[PBEsol] Bi2C3Hf2Zr2 in P-3m1, No. 164: shear modulus = 33 GPa, Young's modulus = 87 GPa
[r2SCAN] Hg2InNbO6 in R-3, No. 148: shear modulus = 68 GPa, Young's modulus = 182 GPa
[r2SCAN] Ba3O12Ta4 in I4/mmm, No. 139: shear modulus = 114 GPa, Young's modulus = 289 GPa
[r2SCAN] Au2P3 in C2/m: shear modulus = 35.6 GPa, Young's modulus = 95.0 GPa, Poisson ratio = 0.33, density = 8.42 g/cm³, hydrostatic bulk modulus = 89.4 GPa, universal anisotropy index = 2.0
[r2SCAN] NaAuF4 (sodium tetrafluoroaurate(III)) in I4/mcm, No. 140: shear modulus = 20.3 GPa, Young's modulus = 51.9 GPa, Poisson ratio = 0.28, density = 5.97 g/cm³, hydrostatic bulk modulus = 39.1 GPa, universal anisotropy index = 0.35 [measured: density = 5.88 g/cm³ (KBrF4 type, powder, X-ray density)]
[r2SCAN] MoTi3Zn2 in Cmmm, No. 65: shear modulus = 53.2 GPa, Young's modulus = 141 GPa, Poisson ratio = 0.33, density = 6.61 g/cm³, hydrostatic bulk modulus = 135 GPa, universal anisotropy index = 0.57
[r2SCAN] AgOP2Y2 in C2/m, No. 12: shear modulus = 36.9 GPa, Young's modulus = 98.1 GPa, Poisson ratio = 0.33, density = 5.39 g/cm³, hydrostatic bulk modulus = 91.4 GPa, universal anisotropy index = 3.1
[r2SCAN] CuScZn in Amm2, No. 38: shear modulus = 55.1 GPa, Young's modulus = 140 GPa, Poisson ratio = 0.28, density = 6.19 g/cm³, hydrostatic bulk modulus = 104 GPa, universal anisotropy index = 0.06
[r2SCAN] O10Se2Zn2 in P21/c, No. 14: shear modulus = 10.8 GPa, Young's modulus = 27.7 GPa, Poisson ratio = 0.29, density = 3.66 g/cm³, hydrostatic bulk modulus = 20.4 GPa, universal anisotropy index = 1.1
[r2SCAN] AuMg4Pt2 in R-3m, No. 166: shear modulus = 37.3 GPa, Young's modulus = 98.8 GPa, Poisson ratio = 0.32, density = 9.08 g/cm³, hydrostatic bulk modulus = 93.5 GPa, universal anisotropy index = 0.04
[r2SCAN] CuRh6Zn5 in Immm, No. 71: shear modulus = 77.8 GPa, Young's modulus = 206 GPa, Poisson ratio = 0.33, density = 10.6 g/cm³, hydrostatic bulk modulus = 198 GPa, universal anisotropy index = 1.2
[r²SCAN+rVV10] C16H30CrO4P2 in P-1: shear modulus = 5.8 GPa, Young's modulus = 15.0 GPa, Poisson ratio = 0.28, density = 1.42 g/cm³, hydrostatic bulk modulus = 10.7 GPa, universal anisotropy index = 1.9
[r²SCAN+rVV10] Ge2SbSe3 in P21/m, No. 11: shear modulus = 14.2 GPa, Young's modulus = 35.9 GPa, Poisson ratio = 0.26, density = 5.38 g/cm³, hydrostatic bulk modulus = 22.0 GPa, universal anisotropy index = 3.2
[r2SCAN] Ge4Ni3RuY2 in P-4m2, No. 115: shear modulus = 69.7 GPa, Young's modulus = 180 GPa, Poisson ratio = 0.29, density = 7.69 g/cm³, hydrostatic bulk modulus = 142 GPa, universal anisotropy index = 0.10
[r²SCAN+rVV10] Bi4La2ScY in P2/m, No. 10: shear modulus = 32.3 GPa, Young's modulus = 81.7 GPa, Poisson ratio = 0.26, density = 7.95 g/cm³, hydrostatic bulk modulus = 57.3 GPa, universal anisotropy index = 1.4
[r2SCAN] Mo2TcB2 in Cmmm: shear modulus = 194 GPa, Young's modulus = 484 GPa
[r2SCAN] Ba6Fe8S15 in I4/m, No. 87: shear modulus = 23.4 GPa, Young's modulus = 60.1 GPa, Poisson ratio = 0.28, density = 4.30 g/cm³, hydrostatic bulk modulus = 46.2 GPa, universal anisotropy index = 0.21
[r²SCAN+rVV10] SnTe (stannous telluride) in Pnma, No. 62: shear modulus = 15.6 GPa, Young's modulus = 38.9 GPa, Poisson ratio = 0.25, density = 6.35 g/cm³, hydrostatic bulk modulus = 24.5 GPa, universal anisotropy index = 2.5 [measured: SnTe (Fm-3m): shear modulus = 20.8 GPa (isotropic average of measured elastic constants), Young's modulus = 51.2 GPa (ultrasonic pulse echo), Poisson's ratio = 0.267 (isotropic average of measured elastic constants), density = 6.45 g/cm³ (298 K); SnTe (rock-salt, Fm-3m): bulk modulus = 42 GPa]
[r2SCAN] NiAs-type magnesium telluride in P63/mmc, No. 194: shear modulus = 24 GPa, Young's modulus = 62 GPa
[r2SCAN] Heusler Ag2GdIn: shear modulus = 26.2 GPa, Young's modulus = 71.0 GPa, Poisson ratio = 0.36, density = 9.47 g/cm³, hydrostatic bulk modulus = 82.8 GPa, universal anisotropy index = 1.6
[r2SCAN] Co2KSe2 in I4/mmm, No. 139: shear modulus = 24.8 GPa, Young's modulus = 62.1 GPa, Poisson ratio = 0.25, density = 5.01 g/cm³, hydrostatic bulk modulus = 40.6 GPa, universal anisotropy index = 0.42
[r2SCAN] β-CeIr2Si2: shear modulus = 80.7 GPa, Young's modulus = 210 GPa, Poisson ratio = 0.30, density = 11.3 g/cm³, hydrostatic bulk modulus = 177 GPa, universal anisotropy index = 0.02
[r2SCAN] In5Se in C2/m, No. 12: shear modulus = 13.2 GPa, Young's modulus = 35.0 GPa, Poisson ratio = 0.32, density = 6.54 g/cm³, hydrostatic bulk modulus = 32.5 GPa, universal anisotropy index = 5.2
[r2SCAN] Ba2S3 in I41md, No. 109: shear modulus = 16 GPa, Young's modulus = 41 GPa